Simulation summary

BaLa2In2O7 (P42/mnm)
functional: r2SCAN
B$_0$: 135 GPa

NdScO3 (Pnma)
functional: vdW-DF2
B$_0$: 150 GPa

ZnTb$_4$Si$_3$ (Pmm2)
functional: r2SCAN
B$_0$: 85 GPa

OsBa$_2$LiO$_6$ (Fm-3m)
functional: r²SCAN+U
B$_0$: 94 GPa

TiMoSeTe3 (P3m1)
functional: rVV10
B$_0$: 37 GPa

VPbO$_3$ (Pnma)
functional: r²SCAN+U
B$_0$: 35 GPa

ZnAu$_2$Cu (P4/mmm)
functional: MACE-MPA-0 (machine-learned potential)
B$_0$: 124 GPa

MnPd9Sn2 (P4/mmm)
functional: r2SCAN
B$_0$: 164 GPa

Tc$_3$CrLi$_2$O$_8$ (R3m)
functional: r²SCAN+U
B$_0$: 165 GPa

CdCuPr (P-62m)
functional: r2SCAN
B$_0$: 68 GPa

Cr6AlP (Pm-3)
functional: SevenNet-l3i5 (machine-learned potential)
B$_0$: 274 GPa

Ag$_2$CaGeSe$_4$ (I222)
functional: r²SCAN+rVV10
B$_0$: 41 GPa

rhombohedral FeF$_3$ (R-3c)
functional: r²SCAN+U
B$_0$: 25 GPa
measured: bulk modulus = 14 GPa (time-of-flight neutron powder diffraction to 8.28 GPa)

BaFe$_2$P$_2$O$_8$ (P2$_1$/c)
functional: r²SCAN+U
B$_0$: 76 GPa

InNaTe$_2$ (I-42d)
functional: r²SCAN+rVV10
B$_0$: 20 GPa

Ga$_4$SrO$_7$ (Pmn2$_1$)
functional: r2SCAN
B$_0$: 37 GPa

CdK$_4$As$_2$ (R-3m)
functional: r2SCAN
B$_0$: 16 GPa

LiAuTe (F-43m)
functional: r²SCAN+rVV10
B$_0$: 62 GPa

BiAg$_6$F$_{12}$ (P-1)
functional: r2SCAN
B$_0$: 52 GPa

Al$_2$Ni$_3$La (P6/mmm)
functional: r2SCAN
B$_0$: 121 GPa

YC (C2/m)
functional: r²SCAN+rVV10
B$_0$: 68 GPa

GaCu$_2$CaGe (I4mm)
functional: PET-OMat-S (machine-learned potential)
B$_0$: 72 GPa

Rh$_9$MnNb$_2$ (P4/mmm)
functional: r2SCAN
B$_0$: 250 GPa

C9H24Ga2N2 (P2/c)
functional: r²SCAN+rVV10
B$_0$: 10 GPa